First-principles data

r2SCAN gives Hf2TlC in P63/mmc, #194 an imaginary part of the dielectric constant due to interband transitions at 0.5 eV of 18, an imaginary part of the dielectric constant due to interband transitions at 0.75 eV of 19, an imaginary part of the dielectric constant due to interband transitions at 1 eV of 27, an imaginary part of the dielectric constant due to interband transitions at 1.25 eV of 27, an imaginary part of the dielectric constant due to interband transitions at 1.5 eV of 18 and an imaginary part of the dielectric constant due to interband transitions at 2 eV of 19.
r2SCAN predicts that NaHgCdF6 in Pc, #7 has a ΔE_hull of 54 meV atom⁻¹, a cohesive energy of the solid of 2.92 eV atom⁻¹, a mass per unit volume of 6.14 g cm⁻³ and a formation energy per atom including spin-orbit coupling of -2.053 eV atom⁻¹.
r2SCAN gives Ba4Sb2O in Pcca (elements: metals) (remark: another defect is cheaper) a lowest antisite pair formation energy of 2.25 eV.
r2SCAN+rVV10 with HSE06 band edges predicts that H vacancy in C21H14BrClN2 in P-1 (site 2i at 0.3 0.9 0.09) (remark: further charges may be stable) has a (+1/0) level relative to the valence band maximum of 0.56 eV, a (+1/0) level's depth below the conduction band minimum of 3.45 eV, a (0/-1) level relative to the valence band maximum of 3.21 eV and a (0/-1) level's depth below the conduction band minimum of 0.80 eV.
r2SCAN with HSE06 band edges gives Co(Mg) in double perovskite barium magnesium tungstate in Fm-3m, #225 (remark: further charges may be stable) a (0/-1) level relative to the valence band maximum of 3.42 eV.
r2SCAN gives RbRu(SO4)2 in C2/m, #12 a net spin moment of 0.00 μB per atom.
r2SCAN gives Ti6AgBi2 in P-62m, #189 a resistivity–mean free path product along the worst axis of 95.6 ×10⁻¹⁶ Ω m².
r2SCAN gives WFe3Si2 in P4/mmm, #123 a calculated E_gap with SO coupling of 0.00 eV.
r2SCAN+rVV10 with HSE06 band edges gives Sr3BiN(110) covered by CaMg2N2(0001) a valence band discontinuity ΔE_v (positive if higher in CaMg2N2) of -1.45 eV and a conduction band discontinuity ΔE_c (positive if higher in CaMg2N2) of 1.13 eV.
r2SCAN + spin-orbit coupling gives YSCl in Pmmn, #59 a spin-splitting energy ΔE (VB) of 0.00 meV, a linear spin-splitting coefficient for holes of 0.00 eV Å, a CB spin splitting of 0.00 meV and a linear spin-splitting coefficient of the conduction band of 0.00 eV Å.
r2SCAN predicts that alpha-AlF3 in R-3c has a mean atomic volume of 10.7 A^3/atom. Experimentally, it has a volume of 10.92 Å³/atom (diffraction).
HSE06 gives AgCoF4 in P21/c, #14 a max. abs. magnetic moment per Co atom (within atomic spheres) of 3.13 Bohr magnetons and a max. abs. magnetic moment per F atom (within atomic spheres) of 0.15 Bohr magnetons.
r2SCAN predicts that Sc4ZrRu in P4/mmm, #123 has a ħω_p (intraband, unscreened) of 2.93 eV, a smallest principal Drude plasma energy ħω_p of 2.35 eV, a lowest plasmon frequency of 13.17 eV, a LSPR quality factor −ε′/ε″ (λ = 633 nm) of 0.15, a total solar absorptance of an opaque surface of 44 % and a visible light transmission (VLT) through a 10 nm film of 33 %.
r2SCAN predicts that ZrMn10Si2 in P21 has an average atomic basin volume of zirconium from Bader analysis of 15.1 Å³, an average atomic basin volume of manganese from Bader analysis of 13.4 Å³ and an average atomic basin volume of silicon from Bader analysis of 16.1 Å³.
r2SCAN+rVV10 gives Sc2GeTe4 in R-3m, #166 an E_form of -0.97 eV atom⁻¹.
rev-vdW-DF2 predicts that ordered Zn0.75Hg0.25S in P-43m, #215 has a highest Γ-point phonon frequency of the simulation cell of 305.1 cm-1.
r2SCAN gives Rh6IrCu in C2/m, #12 a hyperbolic bandwidth of 0.00 eV and a mean imaginary part of the interband dielectric function from 800 to 2500 nm of 136.
r2SCAN+rVV10 shifted to the HSE06 gap gives C12H18BaN8O10 in C2, #5 a long-wavelength index of refraction of 1.68, an electronic contribution to the dielectric constant of 2.83, a refractive index at 589 nm of 1.71, a birefringence in the long-wavelength limit of 0.144, a double refraction for 589 nm light of 0.155 and an Abbe no. of 40.
r2SCAN predicts that MgNi12B5 in Immm, #71 has a mean atomic volume of 9.3 A^3/atom.
r2SCAN+rVV10 gives BaAuVTe3 in P21/m, #11 an E_form of -0.89 eV atom⁻¹.
DD-RSH-CAM predicts that Hf(i) in Hf3GeO8 in P-43m, #215 has a (+4/+3) level relative to the valence band maximum of 3.77 eV, a (+4/+3) level's depth below the conduction band minimum of 3.43 eV, a (+3/+2) level relative to the valence band maximum of 4.14 eV and a (+3/+2) level's depth below the conduction band minimum of 3.07 eV.
HSE06 predicts that LaTlSe2 in R-3m has a calculated bandgap of 2.22 eV.
r2SCAN gives Ta5Ga2Ge in I4/mcm, #140 an unscreened plasma frequency of 2.90 eV, a root-mean-square Fermi velocity of 3.05 ×10⁵ m/s, an interconnect figure of merit ρλ of 19.5 ×10⁻¹⁶ Ω m², a lowest Drude plasma frequency of 2.54 eV, a largest intraband plasma frequency of 3.51 eV and a ρλ along the most favorable axis of 15.1 ×10⁻¹⁶ Ω m².
HSE06 gives KRbLaBiSe4 in P2/m a calculated bandgap of 2.39 eV.